DFT results

Compound & Space group & observed & Theory & Volume [Å³ per atom] \\
\hline
rhombohedral HfTeCl2 & R3m & - & PBEsol & 21.6 \\
orthorhombic SrLaGa2 & Amm2 & - & r²SCAN & 29.4 \\
monoclinic Cr3Nb5Se20 & Pm & - & r2SCAN+rVV10 & 22.0 \\
AlB2-type magnesium diboride & P6/mmm & volume = 9.68 Å³/atom (diffraction) & revPBE+D3 & 9.2 \\
TiNbSi2As2 & P4mm & - & MS1 & 15.8 \\
monoclinic Eu(NO3)(OH)2 & P21 & - & r2SCAN+rVV10 & 9.8 \\
monoclinic Na2CeTbSe4 & P2/m & - & r2SCAN+rVV10 & 26.3 \\
tetragonal LaMgSn2 & I-42m & - & r²SCAN & 27.5 \\
orthorhombic In3Ga2AlSb6 & C222 & - & r²SCAN & 32.0 \\
rhombohedral Cd3Hg2SSe4 & R3m & - & MS-PBEl & 28.9 \\
CuGa12Al6 & R-3 & - & r²SCAN & 18.1 \\
triclinic MnIn2F6 & P-1 & - & r2SCAN+rVV10 & 13.5 \\